Simulation summary

orthorhombic Mn6B2Si in Immm, no. 71, -2.4% (100) biaxial strain | PBEsol | volume per atom 9.1 A^3/atom
tetragonal UCoGa5 in P4/mmm, no. 123 | PBEsol | volume per atom 16.4 A^3/atom [measured: volume = 17.21 Å³/atom (diffraction)]
SrCaN in R3m | r2SCAN+rVV10 | volume per atom 26.3 A^3/atom
orthorhombic AuLi2 in Immm, no. 71 | PBEsol | volume per atom 14.8 A^3/atom
ZnCdMnNbO6 in P1 | PBEsol | volume per atom 11.2 A^3/atom
orthorhombic AuHfTiO5 in Pbcn, no. 60 | r2SCAN+U | volume per atom 12.7 A^3/atom
Ca8PtN4 in F-43m | r²SCAN | volume per atom 22.6 A^3/atom
Mg0.5Zr0.5 in P63/mmc, no. 194, substitutionally disordered alloy | r²SCAN | volume per atom 22.6 A^3/atom